DFT results

Formula; Symmetry; Case; Theory; Remark; Result; experiment
Bi2FeTiO6; P1; -; r²SCAN+U; -; "vib. entropy (50 K) 28 J/(mol K); vib. entropy (100 K) 75 J/(mol K); vib. entropy (200 K) 168 J/(mol K); vib. entropy (298 K) 243 J/(mol K); vib. entropy (600 K) 399 J/(mol K); vib. entropy (1000 K) 522 J/(mol K)"; -
Sc3PtAl3Ge2; P-62m; -; r2SCAN; -; "energy above hull (E_hull) 0.0 meV atom⁻¹; cohesive energy 4.98 eV atom⁻¹; DOS at the Fermi level 0.44 per eV per atom; γ_bare 9.45 mJ/(mol K²); mass density 5.87 g/cm^3; formation energy with SOC -0.947 eV atom⁻¹"; -
L12 ZrRh3; -; -; PBEsol+DMFT; -; electronic heat capacity coefficient 8.948 mJ/(mol K²); -
W2Au10Zn3Pd; Amm2; -1.5% biaxial strain in the (001) plane; PBEsol+DMFT; -; electronic heat capacity coefficient 16.48 mJ/(mol K²); -
TiTe3; P21/m; -; r²SCAN+rVV10; -; "energy above hull (E_hull) 40 meV atom⁻¹; cohesive energy 3.69 eV atom⁻¹; DOS at the Fermi level 0.34 per eV per atom; γ_bare 3.20 mJ/(mol K²); mass density 6.56 g/cm^3; formation energy with SOC -0.581 eV atom⁻¹"; -
YCu2As2O4Se2; C2/m; -; r2SCAN; -; "energy above hull (E_hull) 82 meV atom⁻¹; cohesive energy 4.53 eV atom⁻¹; DOS at the Fermi level 0.23 per eV per atom; γ_bare 5.9 mJ/(mol K²); mass density 5.37 g/cm^3"; -
Gd3RuO7; Cmc2_1; -; r2SCAN; -; "equilibrium volume at 300 K 13.26 Å3/atom; crystal density (300 K) 7.80 g/cm^3; static-lattice bulk modulus 123 GPa; bulk modulus B at 0 K 121 GPa; bulk modulus B at 300 K 118 GPa; isobaric heat capacity at 300 K 221 J/(mol K)"; Gd3RuO7 (Cmcm): volume 13.11 Å³/atom (diffraction)
AuF; P2_1/m; -; r²SCAN+rVV10; -; "C_V,m at 50 K 14.4 J/(mol K); C_V,m at 100 K 27.4 J/(mol K); C_V,m at 200 K 40.4 J/(mol K); C_V,m at 298 K 45.0 J/(mol K); C_V,m at 600 K 48.6 J/(mol K); C_V,m at 1000 K 49.4 J/(mol K)"; -
ScCuSb2; P4/nmm; -; r2SCAN; -; "energy above hull (E_hull) 57 meV atom⁻¹; cohesive energy 3.76 eV atom⁻¹; DOS at the Fermi level 0.33 per eV per atom; γ_bare 3.16 mJ/(mol K²); mass density 6.97 g/cm^3; formation energy with SOC -0.502 eV atom⁻¹"; -
amorphous W54Ta38Ir8; -; -; r2SCAN; "a learned potential made the glass; some cells are partly ordered"; "phonon contribution to the entropy at 300 K 4.68 k_B per atom; zero-point energy 24.5 meV atom⁻¹"; -
Cr3SnS8; R-3m; -; r2SCAN; -; "energy above hull (E_hull) 138 meV atom⁻¹; cohesive energy 3.75 eV atom⁻¹; DOS at the Fermi level 0.56 per eV per atom; γ_bare 15.8 mJ/(mol K²); mass density 3.69 g/cm^3; formation energy with SOC -0.636 eV atom⁻¹"; -
K4CoO4; P4_2/nmc; -; r²SCAN+U; -; "vib. entropy (50 K) 26.1 J/(mol K); vib. entropy (100 K) 86.4 J/(mol K); vib. entropy (200 K) 188.1 J/(mol K); vib. entropy (298 K) 261.9 J/(mol K); vib. entropy (600 K) 405.9 J/(mol K); vib. entropy (1000 K) 518.4 J/(mol K)"; -
MgHfZn; P4/nmm; -; r2SCAN; -; "energy above hull (E_hull) 43 meV atom⁻¹; cohesive energy 3.30 eV atom⁻¹; DOS at the Fermi level 0.48 per eV per atom; γ_bare 3.42 mJ/(mol K²); mass density 7.76 g/cm^3; formation energy with SOC -0.122 eV atom⁻¹"; -
ScNbMnFe; P4_2/mmc; biaxially strained by +4.5% in the (001) plane; PBEsol+DMFT; -; electronic heat capacity coefficient 22.328 mJ/(mol K²); -
LaSnBi; Cmcm; -; r²SCAN+rVV10; -; "energy above hull (E_hull) 5 meV atom⁻¹; cohesive energy 4.28 eV atom⁻¹; DOS at the Fermi level 0.34 per eV per atom; γ_bare 2.40 mJ/(mol K²); mass density 8.31 g/cm^3; formation energy with SOC -0.867 eV atom⁻¹"; -
Al2B3P5; Imm2; -; PET-OMAD-S (machine-learned potential); -; "softest optical mode frequency at q = 0 (negative if unstable) 109.5 cm^-1; average linear CTE at 300 K 2.878 ppm/K; Grüneisen γ(300 K) 0.502; C_p at 300 K 177.3 J/(mol K); absolute entropy at 298.15 K 154.5 J/(mol K)"; -
La2Cu4ZnSn; P-3m1; -; r2SCAN; -; "energy above hull (E_hull) 95 meV atom⁻¹; cohesive energy 3.82 eV atom⁻¹; DOS at the Fermi level 0.66 per eV per atom; γ_bare 12.56 mJ/(mol K²); mass density 7.39 g/cm^3; formation energy with SOC -0.302 eV atom⁻¹"; -
GeTiSe3; R-3; -; PBEsol+DMFT; -; electronic heat capacity coefficient 11.040 mJ/(mol K²); -
V7Ga3; C2/m; -; r2SCAN; -; "energy above hull (E_hull) 21 meV atom⁻¹; cohesive energy 4.38 eV atom⁻¹; DOS at the Fermi level 0.55 per eV per atom; γ_bare 12.9 mJ/(mol K²); mass density 6.72 g/cm^3"; -
LaAuZn2; Amm2; -; r2SCAN; -; "energy above hull (E_hull) 63 meV atom⁻¹; cohesive energy 3.11 eV atom⁻¹; DOS at the Fermi level 0.52 per eV per atom; γ_bare 4.92 mJ/(mol K²); mass density 9.43 g/cm^3; formation energy with SOC -0.544 eV atom⁻¹"; -
CaTi2O4; Cmcm; -; PBEsol+DMFT; -; electronic heat capacity coefficient 10.654 mJ/(mol K²); -
Ba3Bi2ScO9; P-3m1; -; r2SCAN; -; "energy above hull (E_hull) 25 meV atom⁻¹; cohesive energy 5.11 eV atom⁻¹; DOS at the Fermi level 0.14 per eV per atom; γ_bare 4.8 mJ/(mol K²); mass density 7.33 g/cm^3; formation energy with SOC -2.361 eV atom⁻¹"; -
Sr8PtAg2; C2/m; -; r2SCAN; -; "energy above hull (E_hull) 39 meV atom⁻¹; cohesive energy 2.63 eV atom⁻¹; DOS at the Fermi level 0.74 per eV per atom; γ_bare 19.1 mJ/(mol K²); mass density 3.87 g/cm^3; formation energy with SOC -0.277 eV atom⁻¹"; -
cubic BaPtAs; -; -; r²SCAN+rVV10; -; "C_V,m at 50 K 36.9 J/(mol K); C_V,m at 100 K 57.9 J/(mol K); C_V,m at 200 K 69.6 J/(mol K); C_V,m at 298 K 72.3 J/(mol K); C_V,m at 600 K 74.1 J/(mol K); C_V,m at 1000 K 74.7 J/(mol K)"; -
BaPt2; Fd-3m; -; r2SCAN; -; "energy above hull (E_hull) 0.0 meV atom⁻¹; cohesive energy 5.33 eV atom⁻¹; DOS at the Fermi level 0.46 per eV per atom; γ_bare 3.24 mJ/(mol K²); mass density 13.74 g/cm^3; formation energy with SOC -0.814 eV atom⁻¹"; -
PtNiAl2; Fm-3m; -; PBEsol+DMFT; -; electronic heat capacity coefficient 3.832 mJ/(mol K²); -
UVO5; Pbcm; -; r²SCAN+U; -; "C_V,m at 50 K 21.0 J/(mol K); C_V,m at 100 K 58.1 J/(mol K); C_V,m at 200 K 109.2 J/(mol K); C_V,m at 298 K 134.4 J/(mol K); C_V,m at 600 K 161.0 J/(mol K); C_V,m at 1000 K 169.4 J/(mol K)"; -
BaAg2Zn2; I4/mmm; -; r2SCAN; -; "energy above hull (E_hull) 46 meV atom⁻¹; cohesive energy 2.35 eV atom⁻¹; DOS at the Fermi level 0.42 per eV per atom; γ_bare 4.90 mJ/(mol K²); mass density 6.94 g/cm^3"; -
Sc7Ir2Se2; Imm2; -; r2SCAN; -; "energy above hull (E_hull) 0.0 meV atom⁻¹; cohesive energy 5.48 eV atom⁻¹; DOS at the Fermi level 0.51 per eV per atom; γ_bare 13.3 mJ/(mol K²); mass density 6.37 g/cm^3; formation energy with SOC -1.161 eV atom⁻¹"; -
Mn3Ir; I4/mmm; +1.2% biaxial strain in the (001) plane; PBEsol+DMFT; -; electronic heat capacity coefficient 38.280 mJ/(mol K²); -
Th4P3N2; C2/m; -; r2SCAN; -; "energy above hull (E_hull) 56 meV atom⁻¹; cohesive energy 6.61 eV atom⁻¹; DOS at the Fermi level 0.30 per eV per atom; γ_bare 6.48 mJ/(mol K²); mass density 8.68 g/cm^3; formation energy with SOC -1.773 eV atom⁻¹"; -
Mg7Ir2Au2; P-1; -; r2SCAN; -; "energy above hull (E_hull) 62 meV atom⁻¹; cohesive energy 3.40 eV atom⁻¹; DOS at the Fermi level 0.38 per eV per atom; γ_bare 9.7 mJ/(mol K²); mass density 7.87 g/cm^3; formation energy with SOC -0.396 eV atom⁻¹"; -